{"compound": "tetragonal Ni11AsSi4", "space_group": "P4/mmm, #123", "system": "middle pair", "method": "r2SCAN meta-GGA", "cell length a [Å]": 7.091, "unit cell dimension c [Å]": 6.893, "closest separation of the As atom pair [Å]": 3.447}
{"compound": "tetragonal ScCo2Ga2", "space_group": "I4/mmm, #139", "method": "r2SCAN meta-GGA", "cell length a [Å]": 3.928, "unit cell dimension c [Å]": 9.602, "ρ [g/cm³]": 6.775, "average nearest-neighbor distance [Å]": 2.440, "average distance d_avg from Ga to the 5 nearest atoms [Å]": 2.321}
{"compound": "rhombohedral chromium(III) sulphate", "space_group": "R-3, #148", "method": "rev-vdW-DF2", "cell length a [Å]": 8.129, "unit cell dimension c [Å]": 22.101, "experimental value": "a = 8.132, c = 21.943 Å (hexagonal)"}
{"compound": "tetragonal ordered Ge0.9Sn0.1", "space_group": "I-4, #82", "system": "+0.8% biaxial strain in the (001) plane", "method": "r2SCAN meta-GGA", "cell length a [Å]": 9.184, "unit cell dimension c [Å]": 5.734, "ρ [g/cm³]": 5.304, "average nearest-neighbor distance [Å]": 2.486, "shortest bond length from Ge to its first coordination sphere [Å]": 2.468, "maximum first-shell bond length around germanium [Å]": 2.632}
{"compound": "InHSe", "space_group": "P-1", "method": "HSE06+D3", "cell length a [Å]": 4.031, "unit-cell parameter b [Å]": 4.031, "unit cell dimension c [Å]": 10.77, "ρ [g/cm³]": 4.272, "average nearest-neighbor distance [Å]": 2.010, "average distance d_avg from Se to the 3 nearest atoms [Å]": 2.641}
{"compound": "trigonal InAl5N6", "space_group": "P3m1, #156", "method": "r2SCAN meta-GGA", "cell length a [Å]": 3.169, "unit cell dimension c [Å]": 15.45, "ρ [g/cm³]": 4.124, "average nearest-neighbor distance [Å]": 1.902, "shortest bond length from In to its first coordination sphere [Å]": 2.059, "maximum first-shell bond length around indium [Å]": 2.197}
{"compound": "magnesite (magnesium carbonate)", "system": "at 10 GPa", "method": "r2SCAN meta-GGA", "cell length a [Å]": 4.557, "unit cell dimension c [Å]": 14.33, "ρ [g/cm³]": 3.261, "average nearest-neighbor distance [Å]": 1.433, "shortest bond length from C to its first coordination sphere [Å]": 1.282, "maximum first-shell bond length around carbon [Å]": 1.282, "experimental value": "MgCO3 (hexagonal, R-3c) at ambient pressure: density = 2.96 g/cm³ (293 K); MgCO3 (magnesite, R-3c) at ambient pressure: a = 4.633, c = 15.013 Å (single crystal, X-ray diffraction)"}
{"compound": "zero-dimensional perovskite tetracesium lead hexabromide", "method": "B3LYP", "cell length a [Å]": 14.299, "unit cell dimension c [Å]": 17.764, "experimental value": "a = 13.695, c = 17.303 Å (single crystal, single-crystal X-ray diffraction)"}
{"compound": "tetragonal Hf2Fe2Zn", "space_group": "P4/mbm, #127", "system": "Mn substitutional on Fe, 1 in 12", "method": "GGA-PBEsol", "cell length a [Å]": 6.327, "unit cell dimension c [Å]": 3.798, "average distance from the dopant site to its nearest neighbor [Å]": 2.034, "relative change in mean atomic volume [%]": 0.332}
{"compound": "rhombohedral Zn2TiSnO6", "space_group": "R3, #146", "method": "r2SCAN meta-GGA", "cell length a [Å]": 5.192, "unit cell dimension c [Å]": 13.98, "ρ [g/cm³]": 6.005, "average nearest-neighbor distance [Å]": 1.959, "average distance d_avg from Zn to the 3 nearest atoms [Å]": 2.029}
{"compound": "rutile GeO2", "space_group": "P42/mnm", "method": "GGA-PBEsol", "cell length a [Å]": 4.428, "unit cell dimension c [Å]": 2.884, "experimental value": "a = 4.403, c = 2.866 Å (rutile)"}
{"compound": "cubic yttrium hexaboride", "space_group": "Pm-3m, #221", "method": "MS2", "cell length a [Å]": 4.082, "experimental value": "a = 4.113 Å (cubic, CsCl type)"}
{"compound": "rhombohedral Y8GeAs3Te3", "space_group": "R-3m, #166", "method": "r2SCAN meta-GGA", "cell length a [Å]": 8.362, "unit cell dimension c [Å]": 20.99}
{"compound": "rhombohedral K3ScCl6", "space_group": "R-3, #148", "system": "+1.6% uniaxial strain along [0001]", "method": "HSE06 hybrid DFT", "cell length a [Å]": 7.698, "unit cell dimension c [Å]": 18.38, "ρ [g/cm³]": 1.980, "average nearest-neighbor distance [Å]": 2.694, "shortest bond length from Cl to its first coordination sphere [Å]": 2.501, "maximum first-shell bond length around chlorine [Å]": 2.501}
{"compound": "tetragonal La8PtGe5", "space_group": "I-4, #82", "system": "Sb substitutional on Ge (site 2 of 2), 1 in 10", "method": "r2SCAN meta-GGA", "cell length a [Å]": 9.291, "unit cell dimension c [Å]": 9.576, "avg. dopant–NN distance (8 neighbors) [Å]": 3.334, "relative change in mean atomic volume [%]": 0.991}
{"compound": "Ba2CuN2", "space_group": "I4/mmm", "method": "r2SCAN meta-GGA", "cell length a [Å]": 4.054, "unit cell dimension c [Å]": 12.99, "ρ [g/cm³]": 5.697, "average nearest-neighbor distance [Å]": 2.175, "shortest interatomic distance [Å]": 1.788}
{"compound": "monoclinic Nb6V4CrFe", "space_group": "C2/m, #12", "method": "GGA-PBEsol", "remark": "doubtful", "cell length a [Å]": 8.679, "unit cell dimension c [Å]": 6.976}
{"compound": "TaCoAl5", "space_group": "P4/mmm", "system": "Ir substituting for Co, 1 in 4", "method": "r2SCAN meta-GGA", "cell length a [Å]": 4.072, "unit cell dimension c [Å]": 6.509, "avg. dopant–NN distance (8 neighbors) [Å]": 2.481, "relative change in mean atomic volume [%]": 1.818}
{"compound": "orthorhombic In4AlP4Sb", "space_group": "Imm2, #44", "system": "-3% biaxial strain in the (001) plane", "method": "r2SCAN meta-GGA", "cell length a [Å]": 4.076, "unit-cell parameter b [Å]": 4.076, "unit cell dimension c [Å]": 30.64, "ρ [g/cm³]": 4.775, "average nearest-neighbor distance [Å]": 2.518, "shortest bond length from Al to its first coordination sphere [Å]": 2.401}
{"compound": "monoclinic Pd3CuIn", "space_group": "C2/c, #15", "method": "r2SCAN meta-GGA", "cell length a [Å]": 4.648, "unit-cell parameter b [Å]": 14.48, "unit cell dimension c [Å]": 4.653, "ρ [g/cm³]": 10.87, "average nearest-neighbor distance [Å]": 2.692, "cell angle beta (conventional cell) [deg]": 103.8}
{"compound": "cubic TiCr2", "space_group": "Fd-3m, #227", "system": "Li substitutional on Ti, 1 in 8", "method": "r2SCAN meta-GGA", "cell length a [Å]": 6.813, "avg. dopant–NN distance (16 neighbors) [Å]": 2.858, "relative change in mean atomic volume [%]": -0.462}
{"compound": "cubic V3Fe", "space_group": "Pm-3n, #223", "method": "r2SCAN meta-GGA", "cell length a [Å]": 4.615}
{"compound": "Sc2PbSnO6", "space_group": "R3", "system": "+1% biaxial strain in the (0001) plane", "method": "HSE06 hybrid DFT", "cell length a [Å]": 5.586, "unit cell dimension c [Å]": 14.61, "ρ [g/cm³]": 6.460, "average nearest-neighbor distance [Å]": 2.102, "shortest bond length from Sn to its first coordination sphere [Å]": 2.075, "maximum first-shell bond length around tin [Å]": 2.119}
{"compound": "cubic PtAg3", "space_group": "Pm-3m, #221", "method": "r2SCAN meta-GGA", "cell length a [Å]": 4.051, "ρ [g/cm³]": 12.95, "average nearest-neighbor distance [Å]": 2.865}